crystal & space group & system & theory & remark & result & measured \\
\hline
Nb$_3$Te$_4$ & P6$_3$/m, No. 176 & Ca incorporated on the Nb sublattice (CaNb), 1-in-12 replacement & rev-vdW-DF2 & doubtful: it includes the strain energy of another functional's geometry & substitution energy -0.95 eV & - \\
Sr2Mg3Zn6 & Cmmm & - & r2SCAN & - & permittivity at 633 nm (ε1) -15; permittivity at 633 nm (ε2) 10 & - \\
GaAs & - & complex of S incorporated on the As sublattice and Cu incorporated on the Ga sublattice (SAs–CuGa) & HSE06 & - & binding energy (positive if they attract) (Cu_Ga(-1) + S_As(+1) → Cu_Ga–S_As(0)) 0.70 eV; binding energy (positive if they attract) (Cu_Ga(-2) + S_As(+1) → Cu_Ga–S_As(-1)) 0.96 eV & - \\
Ba$_3$Al$_{10}$GeO$_{20}$ & C2/m, No. 12 & - & r2SCAN & - & mean Bader basin volume (Ba) 23.5 Å³; mean Bader basin volume (Al) 3.5 Å³; mean Bader basin volume (Ge) 6.0 Å³; mean Bader basin volume (O) 15.3 Å³ & - \\
Au$_2$RhIn & P4/mmm, No. 123 & - & r2SCAN & - & shear modulus 53.9 GPa; Young's modulus 146 GPa; Poisson ratio 0.35; density 14.9 g/cm³; hydrostatic bulk modulus 161 GPa; universal anisotropy index 0.30 & - \\
Ti2GaSi3 & Amm2 & - & r2SCAN & - & density 4.75 g/cm³; energy above competing phases 10 meV/atom; cohesive energy 4.90 eV/atom; states at Fermi level 0.32 per eV per atom & - \\
I4 Mn1 Pb1 & C2/m & - & r²SCAN+U+rVV10 & - & hole density of states mass 1.1 m_e; effective density of valence states at 300 K 2.9e+19 per cm³; distance to the next valence band of its spin 0.20 eV & - \\
Na$_4$TlIn$_3$O$_8$ & R$\bar{3}$m, No. 166 & absolute temperature 600 K & r2SCAN & - & lattice thermal conductivity 2.9 W/(m K); isotopically pure lattice thermal conductivity 2.9 W/(m K); lattice thermal conductivity in 100 nm grains 2.4 W/(m K); lattice thermal diffusivity 0.94 mm²/s; isochoric heat capacity 3.13 MJ/(m³ K); heat capacity weighted anharmonic linewidth percent of frequency 6.6 & - \\
Cr3Si-type Mo$_3$Al & - & - & PET-OMAD-S (machine-learned potential) & - & bulk modulus 227 GPa & - \\
SrFeO$_3$ & P6$_3$/mmc, No. 194 & - & r²SCAN+U & - & density 5.39 g/cm³; energy above competing phases 27 meV/atom; states at Fermi level 0.20 per eV per atom & SrFeO3 (perovskite, Pm-3m): density = 5.488 g/cm³ (from unit-cell volume) \\
rock-salt MgSe(100) & - & - & r2SCAN & - & surface energy 0.40 J/m² & - \\
TlNdP$_2$S$_7$(010) & P2$_1$/c, No. 14 & S termination above TlS, from the bulk band edges & r²SCAN+rVV10 & 4f levels left out & surface electron affinity 3.34 eV & - \\
La$_2$Ir$_2$Ga$_3$ & C2/m, No. 12 & - & r2SCAN & - & plasma frequency 4.05 eV; rms Fermi velocity 4.90 ×10⁵ m/s; resistivity times mean free path 15.7 ×10⁻¹⁶ Ω m²; lowest plasma frequency 3.17 eV; highest plasma frequency 4.61 eV; resistivity times mean free path along best axis 12.9 ×10⁻¹⁶ Ω m² & - \\
LiFeBr4 & I-4 & - & HISS & without LO-TO splitting & highest zone-center phonon frequency 310 cm⁻¹ & - \\
Mg$_2$CdZnSe$_4$ & I$\bar{4}$2m, No. 121 & Co incorporated on the Mg sublattice (CoMg), Δμ at the growth limit of lowest defect ΔH$_f$ & r²SCAN+rVV10 with HSE06 band edges & - & formation energy with Fermi level at valence band top (charge +2) 0.20 eV; formation energy with Fermi level at valence band top (charge +1) -0.10 eV; formation energy with Fermi level at valence band top (charge 0) 0.14 eV; formation energy with Fermi level at valence band top (charge -1) 2.83 eV & - \\
Mg14Si5O24 & Pbam & - & HSE06 & - & lattice constant a 10.06 Å; lattice constant b 14.18 Å; lattice constant c 5.870 Å; density 3.430 g/cm³; mean distance to the nearest neighbour 1.816 Å; shortest distance from Mg to its first shell of neighbours 1.982 Å & a = 10.048, b = 14.178, c = 5.868 Å (diffraction, on the paper's own axes), density = 3.435 g/cm³ (anhydrous B, from X-ray cell) \\
Ca3Pd3Ge2 & Pnma & - & r2SCAN & - & shear modulus 26.1 GPa; Young's modulus 69.2 GPa; Poisson ratio 0.33; density 5.69 g/cm³; hydrostatic bulk modulus 65.9 GPa; universal anisotropy index 0.13 & - \\
PtRuLa$_2$Si$_6$ & Amm2, #38 & - & PBEsol & - & density 6.915 g/cm³; mean distance to the nearest neighbour 2.516 Å; lattice constant a 6.016 Å; lattice constant b 6.025 Å; lattice constant c 9.837 Å; mean distance from Pt to its 5 nearest neighbours 2.426 Å & - \\
Zr$_2$S & P$\bar{3}$m1, No. 164 & - & r2SCAN & - & elastic Debye temperature 368.5 K & - \\
(HCl)(HI) & Cm & - & r²SCAN+rVV10 & - & hole mass (along b) 0.72 m_e; hole mass (along a) 1.1 m_e & - \\
ordered Mg$_{0.6}$Zn$_{0.4}$Te & I$\bar{4}$m2, No. 119 & - & r2SCAN & - & volume 31.7 Å³ per atom & - \\
La4Ru3 & C2/m & - & r2SCAN & - & elastic constant (C11) 99.6 GPa; elastic constant (C12) 54.6 GPa; elastic constant (C13) 47.8 GPa; elastic constant (C22) 69.3 GPa; elastic constant (C23) 49.8 GPa; elastic constant (C33) 88.6 GPa & - \\
TlNiMnSe$_3$ & P2$_1$/m, No. 11 & - & r2SCAN & - & mean Bader charge (Tl) 0.58 e; mean Bader charge (Ni) 0.43 e; mean Bader charge (Mn) 1.18 e; mean Bader charge (Se) -0.73 e & - \\
HfCoSi & Pnma, No. 62 & isolated Ga solute atom & r2SCAN & it replaces Si & heat of solution at saturation 0.21 eV; change of volume 2.7 Å³ per solute atom & - \\